Computed values

| Compound | Symmetry | System | Functional | Remark | Result | expt. |
|---|---|---|---|---|---|---|
| ScZr₄Ga | Cmmm, orthorhombic | - | HSE12s | - | V/N 22.1 Å³/atom | - |
| Cs₂Hg₂CrBr₄ | I4/mmm, tetragonal | - | r2SCAN+rVV10 | - | absolute value of eQV_zz/h at the chromium nucleus 10.5 MHz; highest nuclear quadrupole resonance frequency of chromium 5.27 MHz; electric field gradient V_zz at Br 18.1 ×10²¹ V/m²; asymmetry parameter η of the Br EFG tensor 0.30; absolute value of eQV_zz/h at the bromine nucleus 135 MHz; highest nuclear quadrupole resonance frequency of bromine 68.8 MHz | - |
| BaLa₃(110) surface | P4/mmm, tetragonal | 10.5 Å film | r2SCAN+SOC | - | E_surf 0.56 J/m² | - |
| Rh₂SnSi | Pmmn, orthorhombic | - | r2SCAN | metallic, and in good metals electrons carry most of the heat | bulk-to-shear modulus ratio 2.32; speed of longitudinal sound waves 5.45 km s⁻¹; transverse acoustic velocity 2.85 km s⁻¹; Debye-averaged speed of sound 3.19 km s⁻¹; Debye temperature 373 K; κ_ph,min 0.96 W/m-K | - |
| Sb₄Se₂S | R-3m, rhombohedral | - | Meep, on r2SCAN+D4 | - | wire-grid polarisation extinction ratio for 193 nm light 8.2 dB; TM transmittance of the wire-grid polarizer at 193 nm 23 % | - |
| Ba₃SrNb₂O₉ | P-3m1, trigonal | +4.5% shear strain between [0001] and [11-20] | r2SCAN | - | average nearest-neighbor distance ⟨d_NN⟩ 2.157 Å; shortest Nb–X distance (X in the first shell) 1.881 Å; distance from Nb to its farthest first-shell neighbor 1.907 Å | - |
| KBiO₂ | C2/c, monoclinic | +3% biaxial strain in the (010) plane | PBEsol | - | V/N 19.4 Å³/atom | unstrained KBiO2 (C2/c): volume = 18.92 Å³/atom (diffraction) |
| WNi₃Rh₂ | Cmmm, orthorhombic | - | r2SCAN | - | net magnetization 0.054 T; spin polarization at E_F -9 % | - |
| Ba₃Sn₂O₆ | R3c, rhombohedral | gap: G0W0 | G0W0@r2SCAN | - | calculated smallest direct gap from G₀W₀, neglecting the electron–hole interaction 3.97 eV | - |
| CaAu2O4 | I41/a | - | r2SCAN with spin–orbit coupling | - | intrinsic Seebeck coefficient at 900 K -470 μV/K | - |
| In₃AlN₄ | Cm, monoclinic | - | r2SCAN | - | r2SCAN E_g w/o SOC 0.73 eV | - |
| Ti₆Rh₇Ga₁₆ | Fm-3m, cubic | - | r2SCAN | - | imaginary part of the interband dielectric function at 0.5 eV 66; imaginary part of the interband dielectric function at 0.75 eV 41; imaginary part of the interband dielectric function at 1 eV 27; imaginary part of the interband dielectric function at 1.25 eV 27; imaginary part of the interband dielectric function at 1.5 eV 31; imaginary part of the interband dielectric function at 2 eV 23 | - |
| ScI4 | P-1 | - | r2SCAN+rVV10 | - | energy above the ground-state hull 57 meV atom⁻¹; atomization energy per atom 3.10 eV atom⁻¹; crystallographic density D_x 4.30 g/cc; formation energy with SOC -1.079 eV atom⁻¹ | - |
| CuScZrSe4 | Imma | - | HSE06 with spin–orbit coupling | - | undoped conductivity σ along lattice vector c divided by scattering time τ at 300 K 0.0022 ×10¹⁸ per Ω m s; undoped conductivity σ along lattice vector c divided by scattering time τ at 600 K 0.12 ×10¹⁸ per Ω m s; undoped conductivity σ along lattice vector c divided by scattering time τ at 900 K 0.56 ×10¹⁸ per Ω m s | - |
| Li2AgAl | F-43m | - | r2SCAN | - | Re(ε) at 633 nm -14; imaginary part of the relative permittivity at 633 nm 2.2 | - |
| ErSeI | Pmmn, orthorhombic | - | r2SCAN+rVV10 and r2SCAN | - | wavenumber ν̃ of the most intense IR line 165 cm^-1; intensity of the strongest IR band 268 km/mol; combined IR intensity of all vibrational modes 536 km/mol; largest ω_LO among the polar modes 228 cm^-1 | - |
| Na₂Li₂B₂O₅(100) surface | Cmcm, orthorhombic | outermost layer Na₂Li₂B₂O₅, subsurface Na₂Li₂B₂O₅, from the bulk band edges | HSE06 | - | surface electron affinity χ 0.43 eV | - |
| B₂Al₄As₅P | P3m1, trigonal | - | evGW0@r2SCAN | - | calculated band-gap energy 1.26 eV | - |
| ZrIrSi₂ | Cmcm, orthorhombic | - | r2SCAN | metallic, and in good metals electrons carry most of the heat | bulk-to-shear modulus ratio 3.71; speed of longitudinal sound waves 5.24 km s⁻¹; transverse acoustic velocity 2.33 km s⁻¹; Debye-averaged speed of sound 2.63 km s⁻¹; Debye temperature 310 K; κ_ph,min 0.86 W/m-K | - |
| Sc3Rh2Ge3 | Cmcm | - | r2SCAN | - | plasma frequency ω_p 2.37 eV; square root of the mean-square Fermi velocity 2.86 ×10⁵ m/s; ρλ 26.6 ×10⁻¹⁶ Ω m²; minimum plasma frequency 1.82 eV; ω_p,max 2.90 eV; ρ × λ (best axis) 19.4 ×10⁻¹⁶ Ω m² | - |
| Mn₃B₂ | P4/mbm, tetragonal | - | r2SCAN | - | elastic constant C11 469 GPa; elastic constant C12 128 GPa; elastic constant C13 167 GPa; elastic constant C33 375 GPa; elastic constant C44 219 GPa; elastic constant C66 169 GPa | - |
| LiCm(CN2)2 | P21/m | - | r2SCAN | - | electric field gradient V_zz at Li 0.151 ×10²¹ V/m²; asymmetry parameter η of the Li EFG tensor 0.45; absolute value of eQV_zz/h at the lithium nucleus 0.146 MHz; highest nuclear quadrupole resonance frequency of lithium 0.075 MHz | - |
| BaCuCm2O5 | P4/mbm | - | r2SCAN | - | basal-plane hole effective mass 9.9 m_0; hole eff. mass (c direction) 9.0 m_0 | - |
| Sn2GeSi | C2/m | - | PBEsol | - | V/N 27.4 Å³/atom | - |